formula  symmetry  case  theory  remark  volume [Å³ per atom]  measured
orthorhombic BaZn2O3  #36  -  HSEsol  -  15  -
monoclinic Sr2Mg2ZnAu3Ga4  #8  -  PBEsol  -  21  -
hexagonal Sc10Sn3Sb3  #189  -  r2SCAN  -  23  -
tetragonal ZnCdSn2Sb4  #82  -  B3PW91  -  34  -
Ag2HgSnSe3Te  Cm  -  HSE06  -  30  -
monoclinic nickel phosphorus triselenide (NiPSe3)  #12  (001) in-plane biaxial strain of +1.2%  r²SCAN+rVV10  not the ground state  22  -
ZrTiN2  R-3m  -  r2SCAN  -  11  -
rhombohedral Pb4SnS4Se  #166  (0001) in-plane biaxial strain of +1%  vdW-DF-cx  -  26  -
cubic Fr3(NH3)4F3  #220  -  r2SCAN  -  13  -
cubic V6IrSi  #200  -  r2SCAN  -  13  -
triclinic C4H13GaN2  #2  -  r²SCAN+rVV10  -  9  volume = 9.65 Å³/atom (213 K, diffraction)
tetragonal Ga2AlN3  #119  -  WC  -  11  -